D022 VAl3: calculated and measured properties

### Lattice constant a
| source | value | notes |
|---|---|---|
| PBE0 | 3.729 Å | calculated |
| BLYP | 3.799 Å | calculated |
| optB86b-vdW | 3.754 Å | calculated |
| r2SCAN | 3.744 Å | calculated |
| PBE | 3.768 Å | calculated |
| SCAN | 3.746 Å | calculated |
| r2SCAN0 | 3.717 Å | calculated |
| HSE06 | 3.734 Å | calculated |
| HSEsol | 3.713 Å | calculated |
| PBEsol | 3.739 Å | calculated |
| optB88-vdW | 3.762 Å | calculated |
| BEEF-vdW | 3.764 Å | calculated |
| vdW-DF2 | 3.794 Å | calculated |
| LDA | 3.702 Å | calculated |
| experiment | 3.78 Å | diffraction |
| experiment | 3.777 Å | powder X-ray diffraction |

### Lattice constant c
| source | value | notes |
|---|---|---|
| r2SCAN+D3 | 8.191 Å | calculated |
| vdW-DF-cx | 8.269 Å | calculated |
| PBEsol | 8.249 Å | calculated |
| r2SCAN | 8.24 Å | calculated |
| vdW-DF3-opt2 | 8.278 Å | calculated |
| r2SCAN+rVV10 | 8.229 Å | calculated |
| PBE0 | 8.244 Å | calculated |
| PBE | 8.312 Å | calculated |
| LDA | 8.178 Å | calculated |
| OFR2 | 8.22 Å | calculated |
| PBE+D3 | 8.195 Å | calculated |
| rVV10 | 8.31 Å | calculated |
| HSE06 | 8.246 Å | calculated |
| r2SCANh | 8.228 Å | calculated |
| experiment | 8.33 Å | D0_22 |
| experiment | 8.322 Å | tetragonal |

### Formation energy
| source | value | notes |
|---|---|---|
| PET-MAD-S 1.6 (machine-learned potential) | -0.33 eV/atom | calculated |
| revPBE | -0.283 eV/atom | calculated |
| HSEsol | -0.364 eV/atom | calculated |
| revPBE+D3 | -0.3 eV/atom | calculated |
| PBEsol | -0.287 eV/atom | calculated |
| optPBE-vdW | -0.294 eV/atom | calculated |
| OFR2 | -0.307 eV/atom | calculated |
| LDA | -0.292 eV/atom | calculated |
| HSE06 | -0.377 eV/atom | calculated |
| MACE-MPA-0 (a learned potential that was trained on PBE), at its own relaxed structure and not DFT's | -0.265 eV/atom | calculated |
| PBE+D3 | -0.295 eV/atom | calculated |
| PBE | -0.288 eV/atom | calculated |
| r2SCAN | -0.336 eV/atom | calculated |
| RPA, on the r2SCAN structure | -0.31 eV/atom | calculated |
| experiment | -111 kJ/mol, or -0.288 eV per atom | formation enthalpy, at 298 K, by calorimetry |